Reported measurements

NH15MgC2O11S (P-1, 62 atoms per cell, 293 K, diffraction) by measurement -> unit cell volume 534.4 Å³, or 8.62 Å³ per atom
LiTlO2 (β, tetragonal α-LiFeO2 type, I41/amd, Z = 4, X-ray diffraction) by measurement -> unit cell volume 191.3 Å³, or 11.96 Å³ per atom
BaCd (CsCl type, Pm-3m, Z = 1) by measurement -> unit cell volume 74.46 Å³, or 37.23 Å³ per atom
SiO2 (cristobalite (C9 type), Fd-3m, Z = 8) by measurement -> unit cell volume 360.9 Å³, or 15.04 Å³ per atom
BaO (sodium chloride structure, Fm-3m, Z = 4, 298 K) by measurement -> unit cell volume 168.2 Å³, or 21.02 Å³ per atom
SeO2 (selenolite, P42/mbc, Z = 8, 299 K, X-ray diffraction) by measurement -> unit cell volume 354.2 Å³, or 14.76 Å³ per atom
C8H7ClNO (P-1, 36 atoms per cell, 273 K, diffraction) by measurement -> unit cell volume 372.2 Å³, or 10.34 Å³ per atom
EuAl2Ge2 (P-3m1, 5 atoms per cell, 293 K, diffraction) by measurement -> unit cell volume 112.6 Å³, or 22.51 Å³ per atom
Tb3BWO9 (hexagonal, P63, Z = 2, 300 K, powder XRD) by measurement -> unit cell volume 338.5 Å³, or 12.09 Å³ per atom
H6C3Br2O (C2/c, Z = 4, 110 K, diffraction) by measurement -> unit cell volume 658 Å³, or 13.71 Å³ per atom
BeCo (B2, Pm-3m, 2 atoms per cell) by measurement -> unit cell volume 18.07 Å³, or 9.03 Å³ per atom
LiThF5 (tetragonal, I41/a, Z = 16, X-ray diffraction) by measurement -> unit cell volume 1505 Å³, or 13.44 Å³ per atom
H3C6S4N3Cl (P212121, 68 atoms per cell, 25 K, diffraction) by measurement -> unit cell volume 930.9 Å³, or 13.69 Å³ per atom
SnH10C6S2N2 (Pbcn, Z = 4, 174 K, diffraction) by measurement -> unit cell volume 1016 Å³, or 12.09 Å³ per atom
Co2Mo3N (P4132, 24 atoms per cell, diffraction) by measurement -> unit cell volume 296.1 Å³, or 12.34 Å³ per atom
LaSeF (P4/nmm, Z = 2, powder X-ray diffraction) by measurement -> unit cell volume 122.1 Å³, or 20.35 Å³ per atom
Cr2Ti (C15 Cu2Mg type, Fd-3m, 24 atoms per cell, low-temperature phase) by measurement -> unit cell volume 334.7 Å³, or 13.95 Å³ per atom
SbH7C5N2Cl4 (P21/c, 76 atoms per cell, 200 K, diffraction) by measurement -> unit cell volume 1088 Å³, or 14.32 Å³ per atom
CaMg(CO3)2 (dolomite, R-3, hexagonal axes, 30 atoms per cell) by measurement -> unit cell volume 320.2 Å³, or 10.67 Å³ per atom
AlTi5Sb2 (tetragonal, I4/mcm, Z = 4) by measurement -> unit cell volume 613.2 Å³, or 19.16 Å³ per atom
Fe2CoGa (L2_1, Fm-3m, 16 atoms per cell) by measurement -> unit cell volume 191.8 Å³, or 11.99 Å³ per atom
BaCu2Se2 (Pnma, 20 atoms per cell, 295 K, powder XRD) by measurement -> unit cell volume 432.7 Å³, or 21.64 Å³ per atom
KBrO3 (G0_7 type, R3m, hexagonal axes, Z = 3) by measurement -> unit cell volume 256.1 Å³, or 17.07 Å³ per atom
TmZn (Pm-3m, 2 atoms per cell, diffraction) by measurement -> unit cell volume 43.39 Å³, or 21.70 Å³ per atom